cubic Zr-Zn compound ZrZn3 in Pm-3m | DFT-PBE | wavenumber of the lowest-lying optical phonon at the Brillouin zone centre (negative if imaginary): 111.5 1/cm
tetragonal Mg-Cd compound Mg3Cd2 in P4/mbm | DFT-r2SCAN | width of the photon-energy range with indefinite permittivity: 0.00 eV | C* value in CIELAB colour space: 0.00 | perceptual lightness L*: 95 | a*: 0.00 | b*: 0.00 | minimum plasma energy over polarizations: 6.51 eV
orthorhombic HfP2S6 in Fdd2 | vdW-DF3-opt2 | ρ: 3.11 g cm⁻³ | energy relative to the most stable decomposition products: 13 meV/atom
CaPdSb in Pnma, wavelength: 633, thickness: 10 | PBE, from the optical spectrum | Drude plasma energy ħω_p: 3.62 eV
KInMo2O8 in P-3m1, no spin | DFT-r2SCAN | calculated E_g (direct): 4.60 eV
monoclinic Sr2Sb2O2S3 in C2 | DFT-HSE06 | calculated E_g (direct): 2.17 eV; vs experimental value: Sr2Sb2O2S3 (P21/c): band gap 2.44 eV (powder, diffuse reflectance)
hexagonal lanthanum copper tin sulfide La3CuSnS7 in P63 | DFT-r2SCAN | total magnetic moment per atom: 0.00 μB/atom
hexagonal hafnium titanium nitride HfTiN2 in P-6m2 | DFT-PBEsol (remark: without LO-TO splitting) | highest Γ-point phonon frequency: 688 1/cm
monoclinic thallium vanadium oxide TlV3O8 in Pc | DFT-HSE06 | calculated E_g (direct): 2.90 eV
LuGe in Pnma | DFT-r2SCAN | shear modulus of elasticity: 65 GPa | elastic modulus (E): 157 GPa
brucite Mg(OH)2 in P-3m1 | DFT-r2SCAN | volume: 8.0 Å³/atom; vs experimental value: volume 8.20 Å³/atom (diffraction)
orthorhombic molybdenum cobalt boride Mo3CoB3 in Cmcm | r²SCAN+rVV10 | ρ: 8.88 g cm⁻³ | energy relative to the most stable decomposition products: -5 meV/atom | atomization energy per atom: 6.48 eV/atom | N(E_F): 0.45 per eV per atom
hcp Ag in P63/mmc | EAM (force field) | wavenumber of the lowest-lying optical phonon at the Brillouin zone centre (negative if imaginary): 64.07 1/cm
Be-doped GaAs (10^20.5 cm⁻³) grown at 900 °C with an anion share of 0.7 | HSE (33% exact exchange) defect energies in mass action (remark: in holes, at the solubility limit) | log10 of the doping limit per cubic centimeter: 19.91
orthorhombic RbHg2AsBr2 in Amm2 | r²SCAN+rVV10 | volume: 33.8 Å³/atom
ZnTe, doped with 10^20.7 cm⁻³ Cu, grown at 1000 °C with anion share 1 | VASP (PBEsol) | log₁₀ of the hole density in cm⁻³: 20.66 | log10 of the compensating charge concentration in cm⁻³: 18.42 | log₁₀ of the solute saturation concentration in cm⁻³: 20.63 | supersaturation in energy terms: 0.0394 eV